Computed values

- Hf3Si (110) surface (Pm-3m), terminated by half a layer of Hf over HfSi: r2SCAN work function 3.29 eV
- W3Al8 (C2/m), (31-2) surface, ending in W3Al8 over W3Al8: r2SCAN work function 4.58 eV
- Mg24Y5 (100) surface (I-43m), terminated by half a layer of Mg over Y: r2SCAN work function 3.33 eV
- VCrFeSi (F-43m), (110) surface, 4.0 Å film: r2SCAN+SOC (remark: doubtful) work function 4.48 eV
- Bi2Rh2La (001) surface (P21/m), terminated by Rh over 2 Bi: r2SCAN work function 4.35 eV
- Pd2BaSb2 (001) surface (P4/nmm), terminated by half a layer of Ba over Sb: r2SCAN work function 1.94 eV
- In4PdSr (010) surface (Cmcm), terminated by 2 In over In: r2SCAN work function 4.10 eV
- AlCoFe14 (110) surface (Cmmm), terminated by Fe3Al over 4 Fe: r2SCAN work function 4.18 eV
- IrSrO4 (001) surface (Pbcm), terminated by SrO over O: r2SCAN work function 3.10 eV
- ZnAg2Sr5 (110) surface (I4/mcm), terminated by 2 Sr over Sr2Zn2: r2SCAN work function 2.74 eV
- Fe8Mn (631) surface (I4/mmm): r2SCAN work function 4.08 eV
- AlB2-type TiB2 (P6/mmm), (10-11) surface, 10.1 Å film: r2SCAN work function 4.54 eV [lab value: TiB2 (P6/mmm): work function 4.1 eV (298 K)]
- NiMg4La (102) surface (Pmma), ISPIN = 1: r2SCAN work function 3.06 eV
- metallic lead (331) surface (Fm-3m): r2SCAN work function 3.81 eV [lab value: Pb (Fm-3m): work function 4.25 eV]
- PdMgSr (001) surface (Pnma), terminated by Sr over Pd: r2SCAN work function 2.52 eV
- W4NbS5Se5 (Cm), sheet, layer count 2: rev-vdW-DF2 (remark: doubtful) work function 5.68 eV
- NaTiS2, (11-20) film, about 10 Å thick: PBEsol work function 3.63 eV
- Ni2SrGe (10-10) surface (P63/mmc), terminated by 2 Ge over SrNi2: r2SCAN work function 4.29 eV
- AlFe3Ho2 (02-21) surface (R-3m): r2SCAN work function 3.52 eV
- Zr5As3O (P63/mcm), (10-11) surface: PBEsol work function 3.55 eV
- Fe5B3 (001) surface (I4/mcm), terminated by half a layer of B over 2 Fe: r2SCAN work function 4.87 eV
- Al16Ru7Sc6 (100) surface (Fm-3m), terminated by 4 Al over Sc4Ru3: r2SCAN work function 3.96 eV
- Cu2NiCa2 (010) surface (Cmcm), ISPIN = 1: r2SCAN work function 2.65 eV
- AlPtNb (110) surface (Cmcm): r2SCAN work function 4.16 eV
- InCd6 (112) surface (P4/mmm): r2SCAN work function 3.98 eV
- Fe4Ta4Si7 (101) surface (I4/mmm), terminated by 2 Fe over TaSi3: r2SCAN work function 4.35 eV
- TaNiGe (Pnma), (210) surface, ending in Ge over Ta: r2SCAN work function 4.60 eV
- Mg3Ge2 (P43212), (100) surface, 10.6 Å film: HSE06 work function 3.82 eV
- Ir2YB2 (010) surface (Fddd), terminated by B over YIr2: r2SCAN work function 4.54 eV
- InCu2Se2S (01-11) surface (P-3m1): r2SCAN work function 5.15 eV
- ordered TiIn0.75Al0.25 (100) surface (P4/mmm), terminated by In2Al (out of In3Al) over 4 Ti: r2SCAN work function 4.21 eV
- La3TlC (Pm-3m), (111) surface, ending in half a plane of C over La3Tl: r2SCAN work function 2.90 eV